Calculated properties

monoclinic C₁₂H₆O₃ (space group C2/c) / r2SCAN+rVV10 / average electron effective mass: 4.50 mₑ
A15 Zr₃Au / r2SCAN0 / atomic volume: 20.8 A^3/atom; vs expt.: volume = 20.64 Å³/atom (diffraction)
rhombohedral Co₃S₈ (space group R3̄) / r²SCAN / N(E_F): 0.18 per eV per atom
orthorhombic K₄SnTe₂Se₂ (space group Pnma) / r2SCAN+rVV10 / elastic constant C11: 16.4 GPa / elastic constant C12: 11.1 GPa / elastic constant C13: 11.1 GPa / elastic constant C22: 31.1 GPa / elastic constant C23: 14.8 GPa / elastic constant C33: 23.1 GPa
rhombohedral ZnSiCl₆ (space group R3̄) / LDA / calculated smallest valence-to-conduction band gap at the same k-point: 2.239 eV
monoclinic ordered WS₁.₅Te₀.₅ (space group C2/m), 2D form, number of layers: 4 / r2SCAN+D3(BJ) / energy of cleavage: 0.50 J/m^2
orthorhombic Nb₂O₂(SO₄)₃ (space group Pna2₁) / r²SCAN / elastic constant C44: 14.4 GPa / elastic constant C55: 20.1 GPa / elastic constant C66: 37.0 GPa
Fd-3m Fe3O4(110) on Pm-3m NiAl(110) / r2SCAN+rVV10 / ideal work of separation (W_sep): 2.69 J/m^2 / shortest distance across the interface: 1.81 Å / Φ(Fe₃O₄) − Φ(NiAl): 0.294 eV
Sr3FeScO6 (space group R-3c) / r2SCAN+U / root-mean-square displacement of Sr along one axis at 0 K: 0.038 Å / root-mean-square displacement of Fe along one axis at 0 K: 0.039 Å / root-mean-square displacement of Sc along one axis at 0 K: 0.040 Å / root-mean-square displacement of O along one axis at 0 K: 0.058 Å
orthorhombic WMoIrCo (space group Pmmm) / PBEsol / electronic density of states near the Fermi level (within about 0.2 eV): 0.556 states/eV per atom / mean Fermi velocity ⟨v_F⟩: 5.827 10⁵ m/s
high-pressure (VO)₂P₂O₇ / HSE06 / high-frequency dielectric constant: 3.38 / refractive index n: 1.84 / birefringence Δn: 0.128 / below-bandgap Fresnel reflectance: 0.087 / electronic polarizability: 15.7 Å³ per formula unit
rhombohedral CdGaAsS (space group R3m) / HSE06+SOC / electrical conductivity per relaxation time σ/τ of the undoped material at 900 K: 0.0011 ×10¹⁸ per Ω m s
orthorhombic RhPt₃Al (space group Cmcm) / r²SCAN / principal EFG component V_zz at the Rh site: 1.95 ×10²¹ V/m² / principal EFG component V_zz at the Al site: 0.49 ×10²¹ V/m² / electric field gradient asymmetry η at the aluminum nucleus: 0.77 / Al NQCC (absolute value): 1.73 MHz / highest Al NQR frequency: 0.476 MHz
amorphous titanium-nickel (70 at.% Ti and 30 at.% Ni) / r²SCAN (remark: a learned potential made the glass) / density: 5.649 g/cm3 / mean coordination number: 12.49 / average bond length: 2.781 Å / ΔE_f: -0.151 eV per atom
trigonal NbMo₃S₂Se₆ (space group P3m1) / r2SCAN+D3(BJ) / optical reflectivity at a wavelength of 589 nm: 40.04 % / index of refraction n for 589 nm light: 4.342 / k at 589 nm: 0.654 / index of refraction n for 193 nm light: 1.470 / k at 193 nm: 2.264
tetragonal Ba₃In₂O₅Se (space group P4/mmm) / r²SCAN / bulk modulus B_0: 81 GPa